Simulation summary

r2SCAN+D3(BJ)-ATM run on CaMg5Sc4 (space group P4/mmm), neutral Sc-site vacancy (VSc) (next to 8 Mg and 6 Sc), 40-atom cell finished: density of states within about 0.4 eV of the Fermi level = 0.974 states/eV per atom
AM05 run on Fe2P (diiron phosphide) (space group I4/mcm) finished: density of states within about 0.4 eV of the Fermi level = 0.777 states/eV per atom, spin polarisation near the Fermi level = -29.53 %, largest spin moment on one atom = 1.452 μB [experiment: Fe2P (P-62m): ordered moment 2.2 μB (for Fe, the largest, at the site with five P neighbours, by neutron diffraction)]
PBEsol run on Ti3Ru2 (space group P4/mmm) finished: density of states within about 0.4 eV of the Fermi level = 0.599 states/eV per atom
HSE06 run on ordered YTe0.5Se0.5 (space group P4mm), Te-site Cl (ClTe), 1 in 8 finished: density of states within about 0.4 eV of the Fermi level = 0.384 states/eV per atom